compound; space group; system; method; remark; result; experimental value
Ag3PoF7; Cm; -; HSE06; -; "computed least direct gap 4.00 eV; computed band gap with spin-orbit coupling 3.63 eV; computed least direct gap with spin-orbit coupling 3.70 eV"; -
C26H24CoN2O12; P-1; -; r2SCAN+rVV10; -; "elastic constant (C11) 23.5 GPa; elastic constant (C12) 11.5 GPa; elastic constant (C13) 15.3 GPa; elastic constant (C22) 44.4 GPa; elastic constant (C23) 26.7 GPa; elastic constant (C33) 57.8 GPa"; -
NiYP2; I-4m2; -; r²SCAN; -; "colour CIELAB (L*) 72; colour CIELAB (a*) -1; colour CIELAB (b*) 4; colour CIELAB (C*) 4"; -
Mo–Ta–Co–B glass (55 at.% Mo, 17 at.% Ta, 11 at.% Co and 17 at.% B); -; -; r²SCAN; a learned potential made the glass; "harmonic heat capacity (500 K) 0.257 J/(g K); harmonic heat capacity (600 K) 0.261 J/(g K)"; -
InRuNiZr; F-43m; -; r²SCAN; -; "mean Bader charge (Zr) 1.56 e; mean Bader charge (Ni) -0.56 e; mean Bader charge (Ru) -1.21 e; mean Bader charge (In) 0.21 e"; -
β-Al0.75In0.5Ga0.75O3/β-Ga2O3 heterojunction on β-Al0.5Ga1.5O3(001); -; -; a dielectric-dependent hybrid + SOC; -; "electron barrier from the first layer into the second 0.00975 eV; computed first layer's gap 4.99 eV; computed second layer's gap 5.15 eV"; -
Ba2CaLaS4; P2/m; -; r2SCAN+rVV10; -; "colour CIELAB (L*) 34; colour CIELAB (a*) 0.00; colour CIELAB (b*) -12; colour CIELAB (C*) 12"; -
CuPd3Fe; Cmcm; -; PBEsol+DMFT; -; "largest lasting moment of a d shell in the paramagnet 2.943 μB; largest instantaneous moment of a d shell 3.056 μB"; -
CO2; C2; -; PBEsol; -; "lowest optical phonon at the zone centre (negative if imaginary) 145.5 cm⁻¹; mean electronic relative permittivity 2.791; long-wavelength refractive index (mean over directions) 1.671"; CO2 (solid, Pa-3): refractive index 1.41 (at 589 nm)
VPrO3; Pm-3m; -; PBEsol; -; volume 11.0 Å³ per atom; volume 11.77 Å³/atom (diffraction)
half-Heusler NiMnSb; F-43m; neutral Sb vacancy, 24-atom cell, from the pure elements; PBEsol; -; formation energy 4.21 eV; -
Al5Sr5Sb; P-6m2; -; r²SCAN; -; states at the Fermi level 0.088 per eV per atom; -
Cu2Na2TeO6; C2/m; -; r2SCAN and HSE06; -; static dielectric constant 8.5; -
Ru2GdB2; Fddd; -; r²SCAN; -; "site moments (Gd) 7.01 μB; site moments (Ru) -0.05 μB"; -
Pt7Ce2Si4; Pnma; -; r²SCAN; -; "electrons per atom (filled shells, Ce 5d) 2.2; band centre from the Fermi level (filled shells, Ce 5d) -3.24 eV; electrons per atom (filled shells, Ce 4f) 1.2; band centre from the Fermi level (filled shells, Ce 4f) -0.42 eV; electrons per atom (filled shells, Pt 5d) 8.9; band centre from the Fermi level (filled shells, Pt 5d) -4.08 eV"; -
Ca4Au3Ge; I4/mmm; -; r²SCAN; -; "quadrupole coupling size (Ge) 12.3 MHz; highest NQR line (Ge) 2.05 MHz"; -
ScCoAg2F7; Imma; -; r2SCAN+U; -; "mean Bader charge (Ag) 0.81 e; mean Bader charge (Co) 1.56 e; mean Bader charge (Sc) 2.25 e; mean Bader charge (F) -0.78 e"; -
CdCu2GeTe3S; Cm; -; r2SCAN+rVV10; -; "mean phonon frequency 140 cm-1; Debye temperature of the mean phonon frequency 269 K; widest phonon gap 39 cm-1; zero point energy 26.1 meV/atom; isochoric specific heat at 298 K 0.261 J/(g K)"; -
AgAs2O6; C2/m; -; r²SCAN; -; "electrons per atom (filled shells, O 2p) 4.9; band centre from the valence band top (filled shells, O 2p) -3.52 eV"; -
C7H8IN; P212121; -; r2SCAN+rVV10 shifted to the HSE06 gap; -; "onset of direct absorption at 1 per μm 4.29 eV; computed onset above band gap 0.13 eV; onset of direct absorption at 10 per μm 4.40 eV; direct absorption at 589 nm 0.00 per μm; efficiency of an ideal solar cell 0.5 μm thick by direct absorption 0.0 %"; -
ZnCoLa2N; P4/mmm; -; r²SCAN; -; "absorption of a small sphere in water (400 to 700 nm) 22 μm²/μm³; absorption of a small sphere in water (700 to 1350 nm) 6.0 μm²/μm³"; -
FeFr3Cl5; I4/mcm; -; r2SCAN+U+rVV10; -; volume 35.3 Å³ per atom; -
CeRh2P2; P4/nmm; -; r²SCAN; -; bulk modulus 162 GPa; -
AlInAg2Pd2Zr2; P-4m2; -; r²SCAN; -; "permittivity at 633 nm (ε1) 1.9; permittivity at 633 nm (ε2) 13"; -
CuAuZn2; I4/mmm; -; r²SCAN; -; "mean Bader charge (Cu) 0.07 e; mean Bader charge (Au) -0.86 e; mean Bader charge (Zn) 0.40 e"; -
V2Nb2Ta; Cm; -; PBEsol; -; "density of states within about 0.4 eV of the Fermi level 1.463 states/eV per atom; shear modulus (Hill average) 31.25 GPa; Young's modulus (Hill average) 88.86 GPa; highest zone-centre vibration of the computed cell 216.7 cm⁻¹; energy of mixing from TaNb4 and TaV4 in the I4/m structure 44.33 meV/atom; Poisson's ratio (Hill average) 0.422"; -
BaPtO3; P63mc; -; r²SCAN; -; distance to the next valence band 0.00 eV; -
ilmenite-type ZnGeO3; R-3; -; r²SCAN; -; "Fröhlich coupling α of the electrons 1.27; binding of the electrons' large polaron 91.8 meV; mass of the electrons' large polaron 0.325 mₑ; mean energy of the longitudinal polar phonons 71 meV; electronic permittivity behind the polarons 4.03; static permittivity behind the polarons 14.2"; -
ZnCd3S4; P-43m; pressure: 1.5 GPa; r²SCAN; -; "lattice constant a 5.715 Å; density 4.723 g/cm³; mean distance to the nearest neighbour 2.407 Å; shortest distance from Zn to its first shell of neighbours 2.337 Å; longest distance from Zn to its first shell of neighbours 2.337 Å; change in volume -2.161 %"; -
SrS2; I4/mcm; point defect F_S; r2SCAN with HSE06 band edges; further charges may be stable; "transition level above valence band (0/-1) 0.31 eV; transition level below conduction band (0/-1) 2.04 eV"; -
Pu3Na4SbS8; R-3m; -; r²SCAN; -; "nearest neighbours (Sb–S) 2.78 Å; nearest neighbours (Pu–S) 2.80 Å; nearest neighbours (Na–S) 2.94 Å"; -
CrNaF6; Pnma; -; r2SCAN+U; -; "energy above hull 0.0 meV/atom; density 3.00 g/cm³"; -